DFT results

LiNi2FeO4 [I4/mmm, No. 139] | r2SCANh | formation energy per atom: -1.7 eV atom⁻¹
LiB2F7 [P-1, No. 2] | r²SCAN | net magnetization: 0.0 μ_B/atom
CdGa2SeS3 [P2, No. 3] | HSE06+D3 | calculated electronic band gap: 3.1 eV
ScPtIn [Pnma, No. 62] | GGA-PBE | crystallographic density Dx: 9.76 g/cm^3 | energy above the convex hull of competing phases: 37 meV/atom | cohesive energy of the solid: 4.86 eV atom⁻¹ | density of states at the Fermi level: 0.55 per eV per atom
MgTiS3 [R-3, No. 148] | TPSS (remark: doubtful: it includes the strain energy of another functional's geometry) | formation energy per atom: -1.4 eV atom⁻¹
hexagonal Ge2Bi2Te5 [P-3m1], -1.5% biaxial strain in the (0001) plane | HSE06@PBE | calculated electronic band gap: 0.9 eV
β-NbON | r2SCAN with independent particles and HSE06's gap, at long wavelengths | long-wavelength birefringence in the independent-particle approximation: 0.212 | zero-frequency IPA refractive index n(0): 2.90
Mn2As [P4/nmm] | r2SCAN+rVV10 | highest magnetic moment on any atom: 3.94 μB | μ_0M_s: 0.25 T | abs(P(EF)): 69 % | ferromagnetic stabilization energy relative to the lowest competing magnetic order: -120 meV per magnetic atom; vs experiment: ordered moment 3.5 μB (tetragonal, for Mn, 290 K, Mn II site)
Ga-doped Si (10^18.8 cm⁻³) grown at 950 °C | VASP (PBEsol with hybrid band edges) | log10 of the free hole concentration p in cm⁻³: 18.71 | log₁₀(compensating charge density/cm⁻³): 12.44
SrNi12 [I4/mmm], double counting: fixed, kelvin: 600 | PBEsol+DMFT at 600 K with a fixed double counting | percentage of magnetic-ion-derived states at the poorer edge of the DMFT gap Eg, reported as 0 if Eg is zero or set by a wide band: 0.0 %
Mg/In co-doped cubic GaN (10^15 cm⁻³ Mg, 10^19 cm⁻³ In) annealed at 1050 °C after growth at 1050 °C, anion share 1 and a hydrogen pressure of 10^0 bar | VASP (PBEsol with hybrid band edges) (remark: hydrogen from H2 or its compound with the anion, whichever gives it the lower chemical potential) | EA − EV: 0.127 eV
Li4CaZnFe4O10 [P1, No. 1] | r²SCAN | ferromagnetic stabilization energy relative to the lowest competing magnetic order: -237.5 meV per magnetic atom
TiNi2Zr [Fm-3m, No. 225], fixed TiNi2Al cell | r²SCAN | lowest zone-center optical phonon frequency (negative if imaginary): 115.0 1/cm
Li5Hg3 [R-3m, No. 166] | r²SCAN | solar absorptance of a flat surface: 19 % | plasmonic quality factor −ε1/ε2 at 633 nm: 1.40 | R(633 nm): 78 % | visible light transmittance of a film 10 nm thick: 30 % | polarization-dependent reflectance difference (633 nm): 2 points | principal plasma energy ratio ħω_p,mid/ħω_p,max: 1
PbFCl-type SrIF | r2SCAN+rVV10 | shear modulus: 17 GPa | Young's modulus: 41 GPa
LuAlO3 [R3c, No. 161] | r2SCAN+rVV10 | formation energy per atom: -3.6 eV atom⁻¹
RbAuF4 [I4/mcm, No. 140] | r²SCAN | ion-clamped dielectric constant (r²SCAN): 2.24
YBiCu2S4 [Pm, No. 6] | r²SCAN | crystallographic density Dx: 5.50 g/cm^3 | cohesive energy of the solid: 4.22 eV atom⁻¹
HfTiS2Se2 [Pm, No. 6], 2D sheet, 2L | rev-vdW-DF2 | energy of cleavage: 0.4 J/m²
LuSeI [Pmmn, No. 59] | vdW-DF3-opt2 | E_exf per unit area: 13.9 meV/Å^2
rhombohedral CrCl3 [R-3] | r2SCAN+rVV10 | largest single-site spin moment (m_max): 2.695 μB; vs experiment: ordered moment 2.86 μB (for Cr, at 5.5 K, by neutron diffraction, on a single crystal)
RaCu2SnTe4 [I222] | r2SCAN+rVV10 | crystallographic density Dx: 6.03 g/cm^3 | energy above the convex hull of competing phases: 86 meV/atom | cohesive energy of the solid: 3.47 eV atom⁻¹
hexagonal ReB2 [P63/mmc], -0.5% uniaxial strain along [0001] | GGA-PBEsol | electronic density of states near the Fermi level (within about 0.2 eV): 0.207 states/eV per atom | intraband plasma frequency ωp (isotropic average): 6.128 eV | ħω_p,ab: 4.594 eV | c-axis unscreened plasma energy: 8.394 eV | orientation-averaged ρλ product: 10.88 10⁻¹⁶ Ω m² | basal-plane ρλ: 17.15 10⁻¹⁶ Ω m²
LiMg5NiCrO8 [Immm, No. 71] | r2SCAN+rVV10 | formation energy per atom: -2.6 eV atom⁻¹